DFT results

At the r2SCAN meta-GGA level, Mg₇In₂Ga intermetallic in P3m1 shows a hull distance of 47 meV per atom, a crystal binding energy relative to isolated atoms of 2.05 eV atom⁻¹, a total DOS at the Fermi energy of 0.32 per eV per atom, a Sommerfeld parameter γ from the bare DOS at EF of 7.6 mJ/(mol K²) and a density ρ of 3.35 g/cm³.

According to r2SCAN meta-GGA, the yttrium iron oxide Y₂Fe₂O₇ in Fd3̄m has a hull distance of 0.0 meV per atom, a crystal binding energy relative to isolated atoms of 5.98 eV atom⁻¹, a total DOS at the Fermi energy of 0.16 per eV per atom, a Sommerfeld parameter γ from the bare DOS at EF of 4.3 mJ/(mol K²) and a density ρ of 5.37 g/cm³.

At the r2SCAN meta-GGA level, La6AuGa in I4/mmm shows a hull distance of 71 meV per atom, a crystal binding energy relative to isolated atoms of 4.09 eV atom⁻¹, a total DOS at the Fermi energy of 0.97 per eV per atom, a Sommerfeld parameter γ from the bare DOS at EF of 18.24 mJ/(mol K²), a density ρ of 7.38 g/cm³ and an E_form (SOC) of -0.356 eV atom⁻¹.

According to r2SCAN meta-GGA, Ba₃Ag₂Zn₂ intermetallic in Immm has a hull distance of 23 meV per atom, a crystal binding energy relative to isolated atoms of 2.34 eV atom⁻¹, a total DOS at the Fermi energy of 0.82 per eV per atom, a Sommerfeld parameter γ from the bare DOS at EF of 13.51 mJ/(mol K²) and a density ρ of 5.43 g/cm³.

At the r2SCAN meta-GGA level, the sodium cadmium fluoride NaCd₆F₁₂ in R3̄ shows a hull distance of 52 meV per atom, a crystal binding energy relative to isolated atoms of 3.38 eV atom⁻¹, a total DOS at the Fermi energy of 0.07 per eV per atom, a Sommerfeld parameter γ from the bare DOS at EF of 3.2 mJ/(mol K²) and a density ρ of 5.63 g/cm³.

At the r2SCAN meta-GGA level, the scandium molybdenum gallium carbide Sc₄Mo₂Ga₃C₃ in C2/c shows a hull distance of 0.0 meV per atom, a crystal binding energy relative to isolated atoms of 5.54 eV atom⁻¹, a total DOS at the Fermi energy of 0.38 per eV per atom, a Sommerfeld parameter γ from the bare DOS at EF of 10.7 mJ/(mol K²) and a density ρ of 5.61 g/cm³.

At the r2SCAN meta-GGA level, Pd₆Au₅Zn intermetallic in Cmmm shows a hull distance of 18 meV per atom, a crystal binding energy relative to isolated atoms of 3.79 eV atom⁻¹, a total DOS at the Fermi energy of 0.30 per eV per atom, a Sommerfeld parameter γ from the bare DOS at EF of 8.5 mJ/(mol K²), a density ρ of 14.66 g/cm³ and an E_form (SOC) of -0.193 eV atom⁻¹.

At the r2SCAN meta-GGA level, Ba₃Mg₂ intermetallic in P3̄m1 shows a hull distance of 79 meV per atom, a crystal binding energy relative to isolated atoms of 1.89 eV atom⁻¹, a total DOS at the Fermi energy of 1.01 per eV per atom, a Sommerfeld parameter γ from the bare DOS at EF of 11.95 mJ/(mol K²) and a density ρ of 3.09 g/cm³.

At the r2SCAN meta-GGA level, FeCo₂Pd₆ intermetallic in C2/m shows a hull distance of 40 meV per atom, a crystal binding energy relative to isolated atoms of 4.36 eV atom⁻¹, a total DOS at the Fermi energy of 0.63 per eV per atom, a Sommerfeld parameter γ from the bare DOS at EF of 13.41 mJ/(mol K²) and a density ρ of 10.74 g/cm³.

According to r2SCAN meta-GGA, CaCo2BP in I4mm has a hull distance of 64 meV per atom, a crystal binding energy relative to isolated atoms of 4.82 eV atom⁻¹, a total DOS at the Fermi energy of 0.31 per eV per atom, a Sommerfeld parameter γ from the bare DOS at EF of 3.65 mJ/(mol K²) and a density ρ of 4.94 g/cm³.

At the r2SCAN meta-GGA level, the silver nickel chromium selenide Ag₂NiCr₂Se₆ in C2/m shows a hull distance of 47 meV per atom, a crystal binding energy relative to isolated atoms of 3.42 eV atom⁻¹, a total DOS at the Fermi energy of 0.14 per eV per atom, a Sommerfeld parameter γ from the bare DOS at EF of 3.5 mJ/(mol K²) and a density ρ of 6.27 g/cm³.

According to r2SCAN meta-GGA, TiCoZnAl in F-43m has a hull distance of 100 meV per atom, a crystal binding energy relative to isolated atoms of 4.00 eV atom⁻¹, a total DOS at the Fermi energy of 0.09 per eV per atom, a Sommerfeld parameter γ from the bare DOS at EF of 0.88 mJ/(mol K²) and a density ρ of 6.23 g/cm³.

At the r2SCAN meta-GGA level, MgCo₂Al₃ intermetallic in P4/mmm shows a hull distance of 77 meV per atom, a crystal binding energy relative to isolated atoms of 3.98 eV atom⁻¹, a total DOS at the Fermi energy of 0.33 per eV per atom, a Sommerfeld parameter γ from the bare DOS at EF of 4.62 mJ/(mol K²) and a density ρ of 4.49 g/cm³.

According to r2SCAN meta-GGA, Ba₂Mg₁₆Al intermetallic in R3m has a hull distance of 14 meV per atom, a crystal binding energy relative to isolated atoms of 1.91 eV atom⁻¹, a total DOS at the Fermi energy of 0.47 per eV per atom, a Sommerfeld parameter γ from the bare DOS at EF of 20.9 mJ/(mol K²) and a density ρ of 2.31 g/cm³.

At the r2SCAN meta-GGA level, NiRhCu₆ intermetallic in Amm2 shows a hull distance of 35 meV per atom, a crystal binding energy relative to isolated atoms of 4.15 eV atom⁻¹, a total DOS at the Fermi energy of 0.48 per eV per atom, a Sommerfeld parameter γ from the bare DOS at EF of 9.12 mJ/(mol K²) and a density ρ of 9.64 g/cm³.

According to r2SCAN meta-GGA, Sc₇SiS₅ in Cmcm has a hull distance of 15 meV per atom, a crystal binding energy relative to isolated atoms of 5.45 eV atom⁻¹, a total DOS at the Fermi energy of 0.63 per eV per atom, a Sommerfeld parameter γ from the bare DOS at EF of 19.2 mJ/(mol K²) and a density ρ of 3.48 g/cm³.

According to r2SCAN meta-GGA, FeGaV3Se8 in R3m has a hull distance of 0.0 meV per atom, a crystal binding energy relative to isolated atoms of 4.02 eV atom⁻¹, a total DOS at the Fermi energy of 0.19 per eV per atom, a Sommerfeld parameter γ from the bare DOS at EF of 5.7 mJ/(mol K²) and a density ρ of 5.61 g/cm³.

According to r2SCAN meta-GGA, Fe3PtO in Pm-3m has a hull distance of 317 meV per atom, a crystal binding energy relative to isolated atoms of 4.91 eV atom⁻¹, a total DOS at the Fermi energy of 0.87 per eV per atom, a Sommerfeld parameter γ from the bare DOS at EF of 10.20 mJ/(mol K²), a density ρ of 10.29 g/cm³ and an E_form (SOC) of -0.401 eV atom⁻¹.

According to r2SCAN meta-GGA, the manganese cobalt boride MnCoB₂ in Pmc2₁ has a hull distance of 63 meV per atom, a crystal binding energy relative to isolated atoms of 5.40 eV atom⁻¹, a total DOS at the Fermi energy of 0.39 per eV per atom, a Sommerfeld parameter γ from the bare DOS at EF of 3.72 mJ/(mol K²) and a density ρ of 7.01 g/cm³.

According to r2SCAN+rVV10, LiPu2Br6 in P-31m has a hull distance of 37 meV per atom, a crystal binding energy relative to isolated atoms of 3.84 eV atom⁻¹, a total DOS at the Fermi energy of 0.80 per eV per atom, a Sommerfeld parameter γ from the bare DOS at EF of 17.01 mJ/(mol K²), a density ρ of 5.61 g/cm³ and an E_form (SOC) of -1.805 eV atom⁻¹.

According to r2SCAN meta-GGA, Sr₂Ir₃PdSn₄ intermetallic in P4̄m2 has a hull distance of 12 meV per atom, a crystal binding energy relative to isolated atoms of 4.79 eV atom⁻¹, a total DOS at the Fermi energy of 0.66 per eV per atom, a Sommerfeld parameter γ from the bare DOS at EF of 15.5 mJ/(mol K²), a density ρ of 9.80 g/cm³ and an E_form (SOC) of -0.561 eV atom⁻¹.

According to r2SCAN meta-GGA, Sc5NbGa6 in C2/m has a hull distance of 84 meV per atom, a crystal binding energy relative to isolated atoms of 4.20 eV atom⁻¹, a total DOS at the Fermi energy of 0.56 per eV per atom, a Sommerfeld parameter γ from the bare DOS at EF of 15.8 mJ/(mol K²) and a density ρ of 5.63 g/cm³.

At the r2SCAN meta-GGA level, RhCuIn₂ intermetallic in P4/mmm shows a hull distance of 110 meV per atom, a crystal binding energy relative to isolated atoms of 3.75 eV atom⁻¹, a total DOS at the Fermi energy of 0.36 per eV per atom, a Sommerfeld parameter γ from the bare DOS at EF of 3.36 mJ/(mol K²) and a density ρ of 9.97 g/cm³.

At the r2SCAN meta-GGA level, Zr₂RhAu₆ intermetallic in C2/m shows a hull distance of 58 meV per atom, a crystal binding energy relative to isolated atoms of 4.63 eV atom⁻¹, a total DOS at the Fermi energy of 0.37 per eV per atom, a Sommerfeld parameter γ from the bare DOS at EF of 7.92 mJ/(mol K²), a density ρ of 15.2 g/cm³ and an E_form (SOC) of -0.502 eV atom⁻¹.

According to r2SCAN meta-GGA, the gallium chromium sulfide GaCr₄S₈ in F4̄3m has a hull distance of 13 meV per atom, a crystal binding energy relative to isolated atoms of 4.06 eV atom⁻¹, a total DOS at the Fermi energy of 0.72 per eV per atom, a Sommerfeld parameter γ from the bare DOS at EF of 22.0 mJ/(mol K²) and a density ρ of 3.68 g/cm³.

According to r2SCAN meta-GGA, ZrAu₂Zn₂ intermetallic in Cmcm has a hull distance of 39 meV per atom, a crystal binding energy relative to isolated atoms of 3.48 eV atom⁻¹, a total DOS at the Fermi energy of 0.30 per eV per atom, a Sommerfeld parameter γ from the bare DOS at EF of 3.55 mJ/(mol K²), a density ρ of 11.94 g/cm³ and an E_form (SOC) of -0.407 eV atom⁻¹.

At the r2SCAN meta-GGA level, B2 PdHf shows a hull distance of 87 meV per atom, a crystal binding energy relative to isolated atoms of 5.83 eV atom⁻¹, a total DOS at the Fermi energy of 0.83 per eV per atom, a Sommerfeld parameter γ from the bare DOS at EF of 3.90 mJ/(mol K²), a density ρ of 13.06 g/cm³ and an E_form (SOC) of -0.600 eV atom⁻¹. Experiment gives PdHf (Cmcm) a formation enthalpy of -134.8 kJ/mol (high-temperature mixing calorimetry at 1400 K).

According to r2SCAN+rVV10, Ti₂SbSe₂ in R3̄m has a hull distance of 153 meV per atom, a crystal binding energy relative to isolated atoms of 4.55 eV atom⁻¹, a total DOS at the Fermi energy of 0.89 per eV per atom, a Sommerfeld parameter γ from the bare DOS at EF of 10.50 mJ/(mol K²), a density ρ of 5.59 g/cm³ and an E_form (SOC) of -0.944 eV atom⁻¹.

At the r2SCAN meta-GGA level, Ba2Ir3Sn5 in Ibam shows a hull distance of 45 meV per atom, a crystal binding energy relative to isolated atoms of 4.68 eV atom⁻¹, a total DOS at the Fermi energy of 0.46 per eV per atom, a Sommerfeld parameter γ from the bare DOS at EF of 10.9 mJ/(mol K²), a density ρ of 9.85 g/cm³ and an E_form (SOC) of -0.494 eV atom⁻¹.

At the r2SCAN meta-GGA level, CuAg₇ intermetallic in R3̄m shows a hull distance of 43 meV per atom, a crystal binding energy relative to isolated atoms of 2.95 eV atom⁻¹, a total DOS at the Fermi energy of 0.26 per eV per atom, a Sommerfeld parameter γ from the bare DOS at EF of 4.88 mJ/(mol K²) and a density ρ of 10.24 g/cm³.

According to r2SCAN meta-GGA, MoRu4Al3 in P4/mmm has a hull distance of 0.0 meV per atom, a crystal binding energy relative to isolated atoms of 5.83 eV atom⁻¹, a total DOS at the Fermi energy of 0.32 per eV per atom, a Sommerfeld parameter γ from the bare DOS at EF of 6.08 mJ/(mol K²) and a density ρ of 8.84 g/cm³.

At the r2SCAN meta-GGA level, Os₂Th₂Ge₂C in C2/m shows a hull distance of 0.0 meV per atom, a crystal binding energy relative to isolated atoms of 6.81 eV atom⁻¹, a total DOS at the Fermi energy of 0.62 per eV per atom, a Sommerfeld parameter γ from the bare DOS at EF of 10.29 mJ/(mol K²), a density ρ of 12.55 g/cm³ and an E_form (SOC) of -0.598 eV atom⁻¹.